Heat capacity at 300 K, by material and method

hexagonal WC
- calculated, DFT (r2SCAN): 35.4 J/(K mol WC)
- calculated, PET-OMAD-S (machine-learned potential): 35.24 J/(K mol WC)
- calculated, DFT (PBEsol): 35.16 J/(K mol WC)
- expt.: 36.09 J/(mol K) (heat capacity, 298 K)

t-ZrO2
- calculated, PET-OMAD-S (machine-learned potential): 58.29 J/(K mol ZrO2)
- calculated, DFT (PBEsol): 57.96 J/(K mol ZrO2)
- calculated, DFT (r2SCAN): 57.87 J/(K mol ZrO2)
- expt.: 51.6 J/(mol K) (heat capacity, tetragonal, ceramic, 298 K)

AlB2-type HfB2 (P6/mmm)
- calculated, DFT (r2SCAN): 48.9 J/(K mol HfB2)
- calculated, DFT (PBE): 49.14 J/(K mol HfB2)
- calculated, DFT (PBEsol): 48.3 J/(K mol HfB2)
- expt.: 11.89 cal/(mol K) (heat capacity, 293 K)
- expt.: 49.44 J/(mol K) (heat capacity, 295.76 K, zone-refined sample)

rock-salt PbSe (Fm-3m)
- calculated, DFT (PBEsol): 51.04 J/(K mol PbSe)
- calculated, DFT (PBE): 51.78 J/(K mol PbSe)
- calculated, DFT-LDA: 50.48 J/(K mol PbSe)
- expt.: 48.6 J/(mol K) (heat capacity, 300 K)
- expt.: 50.2 J/(mol K) (heat capacity, cubic, 298 K)
- expt.: 50 J/(mol K) (heat capacity, cubic, single crystal)

rock-salt NdSe (Fm-3m)
- calculated, PBEsol, quasi-harmonic to first order, at constant pressure, with the electrons' part, if any: 49.8 J/(K mol NdSe)
- expt.: 11.797 cal/(mol K) (heat capacity, 298 K)

alpha-Zr (P63/mmc)
- calculated, DFT (PBEsol): 25 J/(K mol Zr)
- calculated, DFT (r2SCAN): 24.8 J/(K mol Zr)
- calculated, DFT (PBE): 25.09 J/(K mol Zr)
- expt.: 25.4 J/(mol K) (heat capacity, 298.15 K, evaluated compilation)
- expt.: 25.2 J/(mol K) (heat capacity, hexagonal, 298 K)
- expt.: 26.4 J/(mol K) (heat capacity, 273 to 373 K, mean over 0-100 C)

galaxite (MnAl2O4)
- calculated, r2SCAN+U, quasi-harmonic to first order, at constant pressure, with the electrons' part, if any: 121.8 J/(K mol MnAl2O4)
- expt.: 30.2 cal/(mol K) (heat capacity, spinel, 298 K)

A15 Cr3Si
- calculated, PET-OMAD-S (machine-learned potential): 85.2 J/(K mol Cr3Si)
- calculated, DFT (PBEsol): 86.56 J/(K mol Cr3Si)
- expt.: 90.16 J/(mol K) (heat capacity, 298.15 K)
- expt.: 19.3 cal/(mol K) (heat capacity, 298 K)

hexagonal La2O3 (P-3m1)
- calculated, DFT (r2SCAN): 110.5 J/(K mol La2O3)
- calculated, r2SCAN, quasi-harmonic to first order, at constant pressure: 111 J/(K mol La2O3)
- calculated, DFT (PBEsol): 110.1 J/(K mol La2O3)
- expt.: 108.8 J/(mol K) (heat capacity, 298.15 K, evaluated compilation)

rock-salt HfC (Fm-3m)
- calculated, DFT (PBE): 38.5 J/(K mol HfC)
- calculated, DFT (PBEsol): 37.9 J/(K mol HfC)
- calculated, DFT (r2SCAN): 38.04 J/(K mol HfC)
- expt.: 38.2 J/(mol K) (heat capacity)
- expt.: 36.2 J/(mol K) (heat capacity, ceramic)
- expt.: 37.4 J/(mol K) (heat capacity, B1)
- expt.: 34.43 J/(mol K) (heat capacity, 298 K)

hausmannite (Mn3O4)
- calculated, r2SCAN+U: 136.5 J/(K mol Mn3O4)
- expt.: 142 J/(mol K) (heat capacity, 298.15 K, evaluated compilation)

cubic CoSe2 (Pa-3)
- calculated, DFT (r2SCAN): 72 J/(K mol CoSe2)
- calculated, PET-OMAD-S (machine-learned potential): 71.1 J/(K mol CoSe2)
- calculated, DFT (PBEsol): 72.33 J/(K mol CoSe2)
- expt.: 75.6 J/(mol K) (heat capacity, 298 K, slightly extrapolated from data up to 282 K, read from graph)